DFT results

FeCoPd4Ni10 (C2/m), +0.5% uniaxial strain parallel to [010] by r2SCAN meta-GGA → volume 12.0 Å³/atom
CoNiB2 (Pmn21) by HSE06 hybrid DFT → volume 7.7 Å³/atom
SrO (strontium oxide) (P63/mmc) by r2SCAN meta-GGA → volume 17.1 Å³/atom [lab value: SrO (Fm-3m): volume = 17.19 Å³/atom (298 K, diffraction)]
hexagonal chromium disilicide, +2% uniaxial strain parallel to [11-20] by SCAN+rVV10 → volume 11.7 Å³/atom [lab value: unstrained CrSi2 (P6422): volume = 12.02 Å³/atom (diffraction)]
Pt2Cu3Ga8 (Cmmm) by r2SCAN meta-GGA → volume 15.9 Å³/atom
Cu2Co3O5 (Pc) by r²SCAN+U → volume 10.2 Å³/atom
AgF (silver fluoride) (P63/mmc), biaxially strained by -2.4% in the (0001) plane by MS-B86bl → volume 14.6 Å³/atom [lab value: unstrained AgF (Fm-3m): volume = 14.89 Å³/atom (diffraction)]
Cu2CdMnIn2O6 (Pm) by r²SCAN+U → volume 14.1 Å³/atom